Computed values

formula & symmetry & system & experiment & functional & remark & result \\
\hline
InScRb₂I₂Br₄ & #2 & - & - & DFT (r2SCAN) & - & mean distance from Br to its nearest neighbour 2.646 Å \\
amorphous Hf42Y26Zr19Sc13 oxide & - & - & - & r2SCAN with HSE06's shift & a learned potential made the glass & calculated Tauc gap 5.316 eV; refractive index at 633 nm 2.103 \\
Rh₂MgSc₂ & #127 & - & - & DFT (r2SCAN) & - & states at the Fermi level 0.35 per eV per atom \\
RuSr₂LiN₄ & #11 & - & - & hybrid DFT (HSE06) & - & calculated least direct gap 0.91 eV \\
Fe₃MnZr₂ & #194 & - & - & DFT (r2SCAN) & - & plasma frequency 2.52 eV; rms Fermi velocity 3.17 ×10⁵ m/s; resistivity times mean free path 26.2 ×10⁻¹⁶ Ω m²; lowest plasma frequency 2.39 eV; highest plasma frequency 2.75 eV; resistivity times mean free path along best axis 20.4 ×10⁻¹⁶ Ω m² \\
Sc1.8In0.2Si2O7 & C2/m & random alloy & - & hybrid DFT (HSE06) & - & calculated band gap with spin-orbit coupling 6.31 eV; calculated gap bowing 3.11 eV \\
NbTi₂B₆ & #191 & - & - & DFT (r2SCAN) & - & mean Bader charge (Ti) 1.52 e; mean Bader charge (Nb) 1.43 e; mean Bader charge (B) -0.75 e \\
Al₃Rh₄Mn & #47 & - & - & DFT (r2SCAN) & - & electrons per atom (filled shells, Mn 3d) 5.5; band centre from the Fermi level (filled shells, Mn 3d) -2.93 eV; electrons per atom (filled shells, Rh 4d) 8.5; band centre from the Fermi level (filled shells, Rh 4d) -3.07 eV; electrons per atom (filled shells, Al 3p) 2.1; band centre from the Fermi level (filled shells, Al 3p) -4.30 eV \\
LiH & Fm-3m & - & longitudinal speed of sound = 10.67 km/s (polycrystal, 298 K, 6Li isotope, ultrasound), transverse speed of sound = 6.7 km/s (polycrystal, 298 K, 7Li isotope, shock waves), Debye temperature = 1135 K (from elastic constants, from ultrasonic elastic constants) & r2SCAN+D3 & - & longitudinal speed of sound 11.0 km/s; transverse speed of sound 7.54 km/s; Debye temperature 1236 K \\
Ac₂LiHS₃ & #71 & - & - & DFT (r2SCAN) & - & electron density of states mass 0.82 m_e; effective density of conduction states at 300 K 1.8e+19 per cm³; distance to the next conduction band 0.80 eV; hole mass 0.63 m_e; hole density of states mass 1.7 m_e; effective density of valence states at 300 K 5.5e+19 per cm³ \\
MgBiO₃ & #62 & - & - & r2SCAN with spin–orbit coupling & The undoped crystal's own electrons and holes change the coefficient by 10 μV/K or more up to 10²¹ per cm³ at 300 K, up to 10²¹ at 600 K and up to 10²¹ at 900 K, and the second set's often at heavier doping and lower temperature too. Those values hang on the overlap, and on giving electrons and holes the same relaxation time. r2SCAN can close a real gap. HSE06 gives these bands no gap & undoped conductivity over relaxation time (300 K) 38 ×10¹⁸ per Ω m s; undoped conductivity over relaxation time (600 K) 49 ×10¹⁸ per Ω m s; undoped conductivity over relaxation time (900 K) 54 ×10¹⁸ per Ω m s \\
TiF₄ & #62 & Ta_Ti, direct coordinates 0.07 0.25 0.14, Wyckoff symbol 4c & - & r2SCAN+rVV10 with HSE06 band edges & further charges may be stable; Its formation energy is below zero at every Fermi level, so either the crystal takes up this defect in bulk, or a competing phase that would limit it isn't listed & zero phonon line (hole capture at charge 0) 4.81 eV; relaxation energy (hole capture at charge 0) 1.41 eV; mean phonon energy (hole capture at charge 0) 74 meV; lower bound on the Huang Rhys factor (hole capture at charge 0) 19.0; classical barrier to nonradiative capture (hole capture at charge 0) 2.06 eV; emission peak if radiative (hole capture at charge 0) 3.40 eV \\